With r²SCAN, we obtain for Na2Cu2ZrS4 in C2/m an average self-force constant of Na of 26 N/m, an average self-force constant of Cu of 67 N/m, an average self-force constant of Zr of 138 N/m and an average self-force constant of S of 118 N/m. With r²SCAN+rVV10, we obtain for R-3m As(0001) on Fm-3m ScN(100) (remark: this method failed a lab check: work of separation) a work of separation of 0.59 J m⁻². Calculations on rock-salt SnTe in Fm-3m with HSEsol yield a cell volume per atom of 31.0 Å³ per atom. Measurements on it find a volume of 31.45 Å³/atom (diffraction). Calculations on NaCd2InSe4 in I-42m with HSE yield a calculated smallest direct gap of 1.886 eV. With r²SCAN+rVV10, we obtain for Ba3In2P4 in Pnnm (at 600 K) a κ_L ∥ a (within one 100 nm grain) of 0.83 W m-1 K-1, a grain-interior phonon thermal conductivity parallel to b at 100 nm grain size of 0.91 W m-1 K-1 and a lattice thermal conductivity κ_L of an individual 100 nm crystallite along the c axis of 1.6 W m-1 K-1. With r²SCAN, we obtain for CaPtSi2 in Cmcm a CIELAB lightness of 67, a CIELAB a* of 4, a b* value of -1 and a C* (CIELAB color) of 4. Calculations on lanthanum yttrium oxide in R-3 with HSE yield a calculated band-gap energy of 5.52 eV. Calculations on YV2Ga4 in I4/mmm with r²SCAN yield a max. atomic-sphere spin moment m_s of 1.75 μ_B. With r²SCAN, we obtain for Tb16WP15 in Im-3m a ρ_calc of 7.11 g/cc, a signed distance to the hull of all other phases (positive above) of 168 meV per atom and a DOS at E_F of 0.14 per eV per atom. Calculations on Rb3LiGe9 in P4 with r²SCAN yield a formation energy per atom of -0.13 eV atom⁻¹. Calculations on ordered Mg0.5Cd0.5InCl3 in P4mm with r²SCAN+rVV10 yield a m_e* in the ab plane of 0.40 m_e and a m_e*[001] of 0.35 m_e. Calculations on ScPd8Al2 in Immm with r²SCAN yield an unscreened Drude plasma frequency ħω_p of 4.18 eV, a smallest principal value of unscreened ħω_p of 3.72 eV, a localised surface plasmon Q factor (−ε_1/ε_2) for 633 nm light of 0.13, a solar-weighted absorptance of an optically thick sample of 40 %, a daylight transmission at 10 nm thickness of 23 % and a spectral width of the indefinite-permittivity range of 0.00 eV.